Compound & Symmetry & System & Functional & Remark & Result & measured \\
\hline
ZnCoGeO$_{4}$ & P4$_{1}$22 & - & r²SCAN+U & - & magnetic moment per atom 0.00 μB per atom & - \\
CuMnS2 & R3m & (11-20) surface & r2SCAN & - & E$_{vac}$ − E$_{F}$ 5.48 eV & - \\
C$_{6}$H$_{8}$N$_{3}$O$_{5}$Re & P$\bar{1}$ & - & HSE06+D3(BJ) & - & average volume per atom 10.3 Å³/atom & volume 10.56 Å³/atom (292 K, diffraction) \\
AgO & I41/a & - & r2SCAN & - & m$_{e}$* 0.95 mₑ & - \\
Cu(111) on RuB2(210) (ruthenium diboride structure) & - & - & r²SCAN+rVV10 & - & work of separation 3.08 J/m2; adhesion energy W$_{ad}$ (capped at twice the metal's surface energy) 3.08 J/m2; contact angle 49 °; interfacial distance 1.22 Å & - \\
ZnCrN$_{2}$ & Pna2$_{1}$ & at 600 K & r2SCAN & - & grain-interior phonon thermal conductivity parallel to a at 100 nm grain size 6.9 W m⁻¹ K⁻¹; b-axis lattice thermal conductivity of a single 100 nm grain 6.7 W m⁻¹ K⁻¹; lattice thermal conductivity along the c axis within a single 100 nm grain 6.9 W m⁻¹ K⁻¹ & - \\
Mo$_{8}$Cr & I4/mmm & - & r2SCAN & - & bare plasma frequency ω$_{pl}$ 5.10 eV; square root of the mean-square Fermi velocity 5.69 ×10⁵ m/s; bulk resistivity × electron mean free path 12.0 ×10⁻¹⁶ Ω m²; minimum plasma frequency 4.86 eV; highest plasma frequency ω$_{p}$ in any direction 5.55 eV; ρλ along the most favorable axis 10.5 ×10⁻¹⁶ Ω m² & - \\
CdBeTe2 & I-42d & interstitial Be & r²SCAN+rVV10 with HSE06 band edges & further charges may be stable & ZPL energy for hole capture by the 0 charge state 1.45 eV; relaxation energy for hole capture in charge state 0 0.59 eV; emission peak energy for radiative hole capture in charge state 0 0.87 eV; emission bandwidth at room temperature for hole capture by a center of charge 0 0.43 eV & - \\